Task: estimate the hybrid DFT (HSE06) result for monoclinic Fe₂NaCl₆ (C2, no. 5).
Answer: theoretical band gap 1.8 eV

Task: estimate the hybrid DFT (HSE06) result for cubic Ir₃Sr₂O₉ (I23, no. 197).
Answer: theoretical band gap 0.0 eV

Task: estimate the r²SCAN+rVV10 result for triclinic C₇H₅CuN₅O₃ (P-1, no. 2).
Answer: theoretical band gap 1.7 eV

Q: What does DFT (r2SCAN) give for monoclinic Th₂CeBa₃N₆ (C2/m, no. 12)?
A: The theoretical band gap is 0.4 eV.

Q: What does hybrid DFT (HSE06) give for tetragonal YbCaCs₂P₂ (P-4m2, no. 115)?
A: The theoretical band gap is 1.4 eV.

Experiment gives (NH4)2PtI6 (Fm-3m) a band gap of 1.36 eV (cubic vacancy-ordered double perovskite, UV-vis absorption).
Task: estimate the hybrid DFT (HSE06) result for (NH4)2PtI6 (Fm-3m).
Answer: theoretical band gap 0.9 eV

Task: estimate the DFT (r2SCAN) result for Mg3VO4 (Pm-3m).
Answer: theoretical band gap 1.7 eV

Task: estimate the hybrid DFT (HSE06) result for monoclinic InBi₃Te₆ (Cm, no. 8).
Answer: theoretical band gap 0.7 eV

Task: estimate the DFT (r2SCAN) result for monoclinic Pt₆RhRu₂ (C2/m, no. 12).
Answer: theoretical band gap 0.0 eV

Task: estimate the DFT (r2SCAN) result for monoclinic Ga₂CuTe₄ (C2, no. 5).
Answer: theoretical band gap 0.0 eV

Task: estimate the WC result for orthorhombic CoIrRuNb (Pmmm, no. 47) (biaxial ε∥ = +1.6%, (001) plane).
Answer: theoretical band gap 0.0 eV

Task: estimate the r²SCAN+rVV10 result for Rb2HgU3Se8 (P1).
Answer: theoretical band gap 0.1 eV

Task: estimate the hybrid DFT (HSE06) result for KBa2TlI6 (R3).
Answer: theoretical band gap 4.7 eV

Q: What does DFT (r2SCAN) give for InGaAsSb (P4/mmm)?
A: The theoretical band gap is 0.0 eV.